Computed values

ScIn2AlO6 in R3, at 300 K
functional: r²SCAN
percentage ratio of third-order to harmonic forces under classical thermal sampling: 14
% of heat-carrying phonon scattering from 4ph processes: 3
coherences' conductivity κ$_{C}$ as a percentage of total lattice thermal conductivity: 3

Li$_{3}$PrPm$_{2}$Te$_{6}$ in #12
functional: r²SCAN+rVV10
DOS effective mass m$_{d}$* of the conduction band: 1.0 m_e
N$_{C}$ (300 K): 2.5e+19 cm^-3
splitting between the lowest and second-lowest conduction bands: 0.39 eV
effective mass of holes: 0.51 m_e
hole DOS mass m$_{dh}$: 0.92 m_e
effective density of states at the valence band edge at room temperature: 2.2e+19 cm^-3

CaLa$_{2}$ZrO$_{6}$ in #148
functional: MACE-MPA-0 (machine-learned potential)
c$_{44}$: 44.26 GPa
Poisson's ratio (Hill): 0.246
longitudinal sound velocity v$_{l}$ (polycrystalline): 5.346 km s⁻¹
v$_{t}$ (polycrystal): 3.103 km s⁻¹
Θ$_{D}$ (elastic): 411.6 K

TaMo$_{3}$ in #71
functional: r²SCAN
reflectance (λ = 450 nm): 59 %
reflectance (λ = 550 nm): 58 %
reflectance (λ = 633 nm): 58 %
reflectance (λ = 650 nm): 59 %

Sc$_{4}$CoGa$_{12}$ in #229
functional: r²SCAN
number of electrons in occupied 3d states per Sc atom: 2.0
centroid of the occupied Sc 3d PDOS (E$_{F}$ = 0): -2.23 eV
number of electrons in occupied 3d states per Co atom: 8.0
centroid of the occupied Co 3d PDOS (E$_{F}$ = 0): -1.72 eV
number of electrons in occupied 4s states per Ga atom: 1.1
centroid of the occupied Ga 4s PDOS (E$_{F}$ = 0): -6.52 eV

ordered Sn$_{0.5}$Ge$_{0.5}$O$_{2}$ in #65
functional: HSE06
theoretical E$_{g}$^dir: 3.06 eV
theoretical electronic band gap E$_{g}$ with SOC included: 3.06 eV
ρ: 6.66 g/cc
energy above the lowest-energy combination of other phases: 51 meV atom⁻¹

BaZnGe in #194
functional: r²SCAN
volume per atom: 27.6 Å3/atom
measured: volume 27.68 Å³/atom (diffraction)

Ba$_{6}$Tc$_{3}$O$_{14}$ in #143
functional: r²SCAN
Curie temperature (Tc): 17 K
T$_{ord}$ (mean field): 33 K
Curie-Weiss temperature θ$_{CW}$: 16 K
spin-wave bandwidth: 34 meV
quadratic spin-wave dispersion coefficient: 17 meV Å²
exchange stiffness: 0.08 pJ/m